Calculated properties

formula, space group, case, method, remark, result, measured
Mg3Pd7P2, "Cmmm, #65", -, r²SCAN, -, atomic volume 16.3 A^3/atom, -
L21 Ni2ZnGe, -, -, r²SCAN, -, ΔHf -0.21 eV per atom, -
Li5IrO4, "C2/m, #12", -, r²SCAN, -, hole eff. mass (20° from bc-plane normal) 3.8 mₑ; hole effective mass along b 5.1 mₑ; hole effective mass mh* at 20° from [001] 7.2 mₑ, -
a-Al0.43Zr0.29Hf0.28O1.785, -, -, r²SCAN with HSE06's shift, a learned potential made the glass, calculated E_Tauc 5.467 eV; optical constant n at 633 nm 1.954, -
EuAl2As2O7, "R32, #155", -, HSE06, -, calculated bandgap 2.93 eV, -
TlCdFBr2, P21/m, "+1% biaxial strain in the (001) plane, other dimensions held", Hartree-Fock, -, calculated bandgap 10.30 eV, -
Ag3Sn, "Pm-3m, #221", -, r²SCAN, -, plasma frequency 8.16 eV; root-mean-square Fermi velocity 12.7 ×10⁵ m/s; bulk resistivity × electron mean free path 9.57 ×10⁻¹⁶ Ω m², -
Ni2RhSb, "P4/mmm, #123", -, HSE06, -, calculated bandgap 0.00 eV, -
CaLaMg2Ag4, "R-3m, #166", -, r²SCAN, -, CIE L* 87; CIELAB red-green coordinate a* -3; CIELAB yellow-blue coordinate b* 12; chroma C* 13, -
LiBC (lithium borocarbide), "P6_3/mmc, #194", -, HSE06, -, atomic volume 7.5 A^3/atom, -
TiFePd6, P4/mmm, -, r²SCAN, -, ΔHf -0.41 eV per atom, -
As2Se3, C2/m, interstitial As, r²SCAN+rVV10 with HSE06 band edges, further charges may be stable, zero-phonon transition energy for hole capture by the q = +1 defect 0.72 eV, -
cesium silver indium chloride double perovskite, "Fm-3m, #225", -, PBEsol, -, lattice parameter a 10.385 Å, "a = 10.481 Å (cubic double perovskite (elpasolite), powder XRD)"
a-Hf–O (33.3 at.% Hf and 66.7 at.% O), -, "substitutional Tl on the Hf site (TlHf), mean value for the sites sampled", HSE06, this method missed its lab check; a learned potential made the glass; only 2 of 6 sites gave a value, ε_vert(-1→0) − E_VBM 0.19 eV; vertical (Franck–Condon) -1 → 0 transition level below the CBM 5.48 eV, -
Tl2SeS, "P4/mbm, #127", -, HSE06+D3, -, atomic volume 25.9 A^3/atom, -
Cu3Si (tricopper silicide), "I4/mmm, #139", -, r²SCAN, -, average interband contribution to Im(ε) in the 800–2500 nm range 19, -